| formula | space group | system | functional | calculated energy band gap [eV] | expt. |
|---|---|---|---|---|---|
| La2Si4CN6 | Pnma | - | HSE | 3.4 | - |
| hcp Cd | P63/mmc | at 2 GPa | LDA | 0.0 | Cd (P63/mmc) at ambient pressure: band gap = 0 eV (a metal, no gap) |
| CsK$_2$Sc(PO$_4$)$_2$ | #164 | - | DD-r2SCANH with spin-orbit coupling | 8.4 | - |
| PbAu$_2$SeS | #19 | - | HSE | 1.5 | - |